First-principles data

compound & symmetry & method & remark & ΔEf [eV/atom] & measured \\
\hline
Mo3Ta & Cmmm & LDA & - & -0.08 & - \\
SnHfTe4 & P2/m & PBE+D3(BJ) & - & -0.43 & - \\
hexagonal vanadium disilicide & - & PBEsol & - & -0.59 & formation enthalpy = -30 kcal/mol, or -0.434 eV/atom (298 K) \\
FeNa3O2 & C2/m & r²SCAN & - & -1.26 & - \\
Al5Ni2 & C2/m & r²SCAN & doubtful: it includes the strain energy of another functional's geometry & -0.33 & - \\
GaSc & Pm-3m & r²SCAN & - & -0.63 & - \\
RbScS2 & R-3m & MACE-MPA-0 (machine-learned potential) & - & -1.72 & - \\
tetragonal lanthanum oxide fluoride & - & PBEsol & - & -3.84 & LaOF (R-3m): formation enthalpy = -1211 kJ/mol (powder, 298 K, oxide melt drop solution calorimetry) \\
Os2Ta & Fd-3m & PBE & - & 0.00 & - \\
Sn3Pd2Mn & P-4m2 & r²SCAN & - & -0.36 & - \\
BiCaO2Br & I4mm & r²SCAN+rVV10 & - & -2.16 & - \\
RhVO4 & Cmcm & r²SCAN & - & -1.82 & - \\
MnSr4O5 & P-1 & r²SCAN+U & - & -2.72 & - \\
Cd6Rb & P-31m & r²SCAN+rVV10 & - & -0.03 & - \\
strontium selenogallate & I-4 & r²SCAN+D3 & - & -1.19 & - \\
GaNiV & F-43m & r²SCAN & - & -0.25 & - \\
L12 ZrIr3 & Pm-3m & optB88-vdW & - & -0.77 & - \\
NbTa2SiB & Cmmm & PBE & - & -0.62 & - \\
CoSc3C4 & Immm & LDA & - & -0.57 & - \\
AuKS2 & Cmcm & r²SCAN & - & -0.66 & - \\
Hg2SnSe4 & Pmn21 & HSE06 & - & -0.35 & - \\
Ti4Mg2C3O3 & Pmma & r²SCAN & - & -1.93 & - \\
Zn2RhSc & Fm-3m & PBE & - & -0.48 & - \\
rock-salt magnesium selenide & - & revTPSS & - & -1.37 & formation enthalpy = -272.3 kJ/mol (rocksalt, 298 K) \\